DFT results

r2SCAN+rVV10 predicts that AgRbTe (P4/nmm) has a cell volume per atom of 32.1 Å3/atom.

r2SCAN+rVV10 predicts that InI$_{2}$Br (I4/mmm) has a cell volume per atom of 36.8 Å3/atom.

EAM (force field) predicts that Mo$_{2}$Ta (P$\bar{3}$m1) has a cell volume per atom of 16.3 Å3/atom.

AM05 predicts that Mg2Zn2SnSiO8 (Imm2) has a cell volume per atom of 10.7 Å3/atom.

r2SCAN predicts that InCsF$_{4}$ (P4/mmm) has a cell volume per atom of 19.7 Å3/atom.

r2SCAN predicts that LiPd2Pb (Fm-3m) has a cell volume per atom of 16.6 Å3/atom. Experiment gives LiPd2Pb (Fm-3m) a volume of 16.26 Å³/atom (diffraction).

LDA gives InPt$_{5}$P (P4/mmm) a cell volume per atom of 15.2 Å3/atom.

r2SCAN+rVV10 predicts that MoO3 (P4/nmm) has a cell volume per atom of 14.0 Å3/atom. As measured, MoO3 (Pnma) has a volume of 12.68 Å³/atom (293 K, diffraction).

r2SCAN predicts that MoNb$_{2}$B$_{6}$ (P6/mmm) has a cell volume per atom of 9.1 Å3/atom.

r2SCAN predicts that FeTc$_{2}$Si (Fm$\bar{3}$m) has a cell volume per atom of 12.8 Å3/atom.

PET-OMAD-S (machine-learned potential) gives B$_{6}$O (boron suboxide) (R$\bar{3}$m) (biaxially strained by -1% in the (0001) plane) a cell volume per atom of 7.2 Å3/atom. Measurements on unstrained B6O (R-3m) find a volume of 7.37 Å³/atom (diffraction).

r2SCANh predicts that RbLiLu2O4 (Amm2) has a cell volume per atom of 14.5 Å3/atom.

PET-OMAD-S (machine-learned potential) gives hcp magnesium (P = 2 GPa) a cell volume per atom of 21.3 Å3/atom. Experimentally, Mg (P63/mmc) at ambient pressure has a volume of 23.24 Å³/atom (diffraction).

r2SCAN predicts that InNbCo$_{2}$ (Fm$\bar{3}$m) has a cell volume per atom of 14.5 Å3/atom.

r2SCAN gives Na7Pd4As (P3m1) a cell volume per atom of 24.9 Å3/atom.

r2SCAN+rVV10 predicts that InCsPo$_{2}$ (I4/mcm) has a cell volume per atom of 41.1 Å3/atom.

r2SCAN predicts that Ta3C2N (P3m1) has a cell volume per atom of 11.0 Å3/atom.

r2SCAN gives TlLa$_{3}$H (Pm$\bar{3}$m) a cell volume per atom of 27.1 Å3/atom.

r2SCAN gives Ga$_{2}$CoMnTh (Imm2) a cell volume per atom of 18.2 Å3/atom.

B3LYP predicts that Chevrel-phase Mo$_{3}$Li$_{2}$S$_{4}$ has a cell volume per atom of 17.2 Å3/atom.

r2SCAN gives AlMgGe (P4/nmm) a cell volume per atom of 18.6 Å3/atom.

PBE gives Li5CdGeBi (R3m) a cell volume per atom of 18.1 Å3/atom.

PET-OMAD-S (machine-learned potential) predicts that Heusler InAg$_{2}$Sc has a cell volume per atom of 18.6 Å3/atom. In the lab, InAg2Sc (Fm-3m) shows a volume of 18.97 Å³/atom (diffraction).

r2SCAN gives InMg$_{2}$AgTe$_{4}$ (I$\bar{4}$2m) a cell volume per atom of 34.0 Å3/atom.

r2SCAN predicts that VTiLaO$_{6}$ (Cm) has a cell volume per atom of 13.1 Å3/atom.

r2SCAN gives rock-salt lithium chloride (Fm$\bar{3}$m) a cell volume per atom of 16.5 Å3/atom. Experimentally, it has a volume of 17.00 Å³/atom (diffraction).

PBE+D3(BJ) gives 2H-WSe2 (P63/mmc) a cell volume per atom of 19.9 Å3/atom. As measured, it has a volume of 20.15 Å³/atom (diffraction).

r2SCAN gives KReO$_{4}$ (potassium perrhenate) (I4$_{1}$/a) a cell volume per atom of 16.9 Å3/atom. Experimentally, it has a volume of 16.92 Å³/atom (diffraction).

r2SCAN gives Hf$_{2}$P$_{3}$Se (P4mm) a cell volume per atom of 17.2 Å3/atom.

r2SCAN+rVV10 predicts that Be$_{3}$Sc$_{2}$C$_{3}$ (P6$_{3}$/mmc) has a cell volume per atom of 9.5 Å3/atom.

r2SCAN predicts that Pb$_{3}$Sr$_{5}$ (I4/mcm) has a cell volume per atom of 39.1 Å3/atom.

r2SCAN+rVV10 predicts that Li$_{2}$ZnI$_{4}$ (lithium zinc iodide) (I$\bar{4}$) has a cell volume per atom of 33.6 Å3/atom. When Li2ZnI4 (Pnma) is measured, the volume is 31.79 Å³/atom (diffraction).